Reported measurements

Task: give the experimental result for AlCu2Mn (Cu2AlMn type (L21), Fm-3m, Z = 4, high-temperature phase).
Answer: cell volume V 210.3 Å³, or 13.15 Å³ per atom

Task: give the experimental result for Rh17S15 (prassoite, Pm-3m, 64 atoms per cell).
Answer: cell volume V 973.5 Å³, or 15.21 Å³ per atom

Q: What cell volume V has been measured for C6H8O6N (P-1, Z = 2, 293 K, diffraction)?
A: 388.3 Å³, or 9.24 Å³ per atom.

Task: give the experimental result for Dy2TeO2 (I4/mmm, 10 atoms per cell, X-ray diffraction).
Answer: cell volume V 190.9 Å³, or 19.09 Å³ per atom

Task: give the experimental result for OsS2 (C2 (pyrite type), Pa-3, Z = 4, diffraction).
Answer: cell volume V 178.5 Å³, or 14.87 Å³ per atom

Task: give the experimental result for Nb2FeO6 (Pbcn, Z = 4, diffraction).
Answer: cell volume V 413 Å³, or 11.47 Å³ per atom

Task: give the experimental result for ZnS (F-43m, 8 atoms per cell, diffraction).
Answer: cell volume V 164.1 Å³, or 20.51 Å³ per atom

Q: What cell volume V has been measured for NiSi (Pnma, 8 atoms per cell, powder X-ray diffraction)?
A: 97.07 Å³, or 12.13 Å³ per atom.

Q: What cell volume V has been measured for SiC (6H, P63mc, 12 atoms per cell, 300 K)?
A: 124.7 Å³, or 10.39 Å³ per atom.

Q: What cell volume V has been measured for K2CuH14C4N6O8 (P21/c, 70 atoms per cell, diffraction)?
A: 710.6 Å³, or 10.15 Å³ per atom.

Q: What cell volume V has been measured for NbSeCl3 (P2/c, 20 atoms per cell, 293 K, diffraction)?
A: 500.6 Å³, or 25.03 Å³ per atom.

Task: give the experimental result for TiO2 (rutile, P42/mnm, 6 atoms per cell).
Answer: cell volume V 62 Å³, or 10.33 Å³ per atom